formula, symmetry, observed, theory, remark, result
Gd2Zr2O7, C2/m, Gd2Zr2O7 (Fd-3m): Curie-Weiss temperature -7.7 K, DFT (r2SCAN), -, Néel temperature 4.2 K; molecular-field ordering temperature 9.5 K; Weiss temperature θ_W -9.4 K; bandwidth of the spin-wave dispersion 0.70 meV; spin-wave velocity along the fastest direction 0.32 km/s; lowest magnon propagation speed 0.06 km/s
Rb2WCl2F4, C2/m, -, r2SCAN+U, -, Néel temperature 1.3 K; molecular-field ordering temperature 1.9 K; Weiss temperature θ_W -1.3 K; bandwidth of the spin-wave dispersion 0.63 meV; spin-wave velocity along the fastest direction 0.39 km/s; lowest magnon propagation speed 0.16 km/s
LaVO3, "Imma, #74", "LaVO3 (perovskite, Pnma): Néel temperature 137 K", DFT (r2SCAN), -, Néel temperature 238 K; molecular-field ordering temperature 342 K; bandwidth of the spin-wave dispersion 166 meV; spin-wave velocity along the fastest direction 21 km/s; lowest magnon propagation speed 16 km/s
Cs3PtO2, "Pnnm, #58", -, r2SCAN+rVV10, -, Néel temperature 3.1 K; molecular-field ordering temperature 6.6 K; Weiss temperature θ_W 0.24 K; bandwidth of the spin-wave dispersion 4.2 meV; spin-wave velocity along the fastest direction 2.1 km/s
Cu(IO3)2, P21, "Néel temperature 8 K (by magnetic susceptibility, on a powder), Curie-Weiss temperature -2.5 K (fitted from 8 to 300 K, by magnetic susceptibility, on a powder)", DFT (r2SCAN), -, Néel temperature 8.6 K; molecular-field ordering temperature 12 K; Weiss temperature θ_W 1.8 K; bandwidth of the spin-wave dispersion 11 meV; spin-wave velocity along the fastest direction 2.8 km/s; lowest magnon propagation speed 1.4 km/s
ZrTi4Rh, "C2/m, #12", -, DFT (r2SCAN), "The state that began with all its spins parallel has lost its moments, and lies 2.2 meV per spin above this order in r2SCAN, which is far less than parallel spins do in the model. So its spins don't follow the model, and none of these values can be relied on", Néel temperature 55 K; molecular-field ordering temperature 79 K; Weiss temperature θ_W -43 K; bandwidth of the spin-wave dispersion 152 meV; spin-wave velocity along the fastest direction 41 km/s; lowest magnon propagation speed 22 km/s
CrPS4, "C2/m, #12", CrPS4 (C2): Néel temperature 36 K, DFT (r2SCAN), -, Néel temperature 104 K; molecular-field ordering temperature 248 K; Weiss temperature θ_W -271 K; bandwidth of the spin-wave dispersion 49 meV; spin-wave velocity along the fastest direction 30 km/s
RbTlFe2Br8, P-1, -, r2SCAN+U+rVV10, -, Néel temperature 29 K; molecular-field ordering temperature 38 K; Weiss temperature θ_W -23 K; bandwidth of the spin-wave dispersion 4.6 meV; spin-wave velocity along the fastest direction 2.4 km/s; lowest magnon propagation speed 1.6 km/s
Bi2ZnVO6, "Cm, #8", -, r2SCAN+U, -, Néel temperature 2.1 K; molecular-field ordering temperature 5.4 K; Weiss temperature θ_W -6.7 K; bandwidth of the spin-wave dispersion 3.1 meV; spin-wave velocity along the fastest direction 1.8 km/s
KGd2CuMo4O16, "C2/c, #15", -, DFT (r2SCAN), -, Néel temperature 0.15 K; molecular-field ordering temperature 1.0 K; Weiss temperature θ_W -1.4 K; bandwidth of the spin-wave dispersion 0.078 meV; spin-wave velocity along the fastest direction 0.037 km/s
SrTcO3, Imma, SrTcO3 (Pm-3m): Néel temperature 1023 K, DFT (r2SCAN), -, Néel temperature 814 K; molecular-field ordering temperature 1080 K; Weiss temperature θ_W -968 K; bandwidth of the spin-wave dispersion 225 meV; spin-wave velocity along the fastest direction 81 km/s
NiGaIO6, "P-31c, #163", -, DFT (r2SCAN), -, Néel temperature 36 K; molecular-field ordering temperature 46 K; Weiss temperature θ_W -40 K; bandwidth of the spin-wave dispersion 12 meV; spin-wave velocity along the fastest direction 7.5 km/s
C2H3MnN9O, "P21/c, #14", -, r2SCAN+rVV10, -, Néel temperature 12 K; molecular-field ordering temperature 18 K; Weiss temperature θ_W -18 K; bandwidth of the spin-wave dispersion 1.9 meV; spin-wave velocity along the fastest direction 1.2 km/s; lowest magnon propagation speed 0.48 km/s
AuRuF6, C2/m, -, r2SCAN+rVV10, -, Néel temperature 15 K; molecular-field ordering temperature 24 K; Weiss temperature θ_W -16 K; bandwidth of the spin-wave dispersion 5.0 meV; spin-wave velocity along the fastest direction 3.0 km/s; lowest magnon propagation speed 0.77 km/s
Li2NiMn(PO4)2, "P21/m, #11", -, r2SCAN+U, -, Néel temperature 36 K; molecular-field ordering temperature 53 K; Weiss temperature θ_W -40 K; bandwidth of the spin-wave dispersion 14 meV; spin-wave velocity along the fastest direction 2.4 km/s; lowest magnon propagation speed 1.5 km/s
RhF4, "Cmmm, #65", -, r2SCAN+rVV10, -, Néel temperature 15 K; molecular-field ordering temperature 31 K; Weiss temperature θ_W -6.2 K; bandwidth of the spin-wave dispersion 22 meV; spin-wave velocity along the fastest direction 4.5 km/s; lowest magnon propagation speed 2.5 km/s
BiCoF5, "C2/c, #15", -, r2SCAN+U, -, Néel temperature 8.3 K; molecular-field ordering temperature 34 K; Weiss temperature θ_W -39 K
SrFe3(PO4)3, "Imma, #74", -, r2SCAN+U, -, Néel temperature 28 K; molecular-field ordering temperature 75 K; Weiss temperature θ_W -119 K; bandwidth of the spin-wave dispersion 9.6 meV; spin-wave velocity along the fastest direction 0.76 km/s; lowest magnon propagation speed 0.49 km/s
Li6FeBr8, "I4/mmm, #139", -, r2SCAN+U, -, Néel temperature 1.4 K; molecular-field ordering temperature 3.5 K; Weiss temperature θ_W -8.8 K; bandwidth of the spin-wave dispersion 0.80 meV; spin-wave velocity along the fastest direction 0.66 km/s; lowest magnon propagation speed 0.02 km/s
RbLuMnS3, "Cmcm, #63", -, DFT (r2SCAN), -, Néel temperature 135 K; molecular-field ordering temperature 330 K; Weiss temperature θ_W -427 K; bandwidth of the spin-wave dispersion 41 meV; spin-wave velocity along the fastest direction 24 km/s; lowest magnon propagation speed 0.71 km/s
TaWO5, "C2/c, #15", -, r2SCAN+U, -, Néel temperature 15 K; molecular-field ordering temperature 29 K; Weiss temperature θ_W -26 K; bandwidth of the spin-wave dispersion 15 meV; spin-wave velocity along the fastest direction 7.3 km/s; lowest magnon propagation speed 1.9 km/s
tetragonal Sr2NiWO6, -, "Néel temperature 54 K (B-site ordered perovskite), Curie-Weiss temperature -92.8 K (fitted from 200 to 300 K, from the magnetic susceptibility, on a polycrystal)", r2SCAN+U, -, Néel temperature 35 K; molecular-field ordering temperature 48 K; Weiss temperature θ_W -54 K; bandwidth of the spin-wave dispersion 13 meV; spin-wave velocity along the fastest direction 9.2 km/s
TiCl3, "C2/c, #15", -, r2SCAN+U+rVV10, -, Néel temperature 5.4 K; molecular-field ordering temperature 37 K; Weiss temperature θ_W -24 K; bandwidth of the spin-wave dispersion 13 meV; spin-wave velocity along the fastest direction 4.0 km/s; lowest magnon propagation speed 1.2 km/s
K2CdNiF6, "Fm-3m, #225", -, r2SCAN+U, -, Néel temperature 3.3 K; molecular-field ordering temperature 8.1 K; Weiss temperature θ_W -22 K; bandwidth of the spin-wave dispersion 4.0 meV; spin-wave velocity along the fastest direction 2.5 km/s; lowest magnon propagation speed 0.57 km/s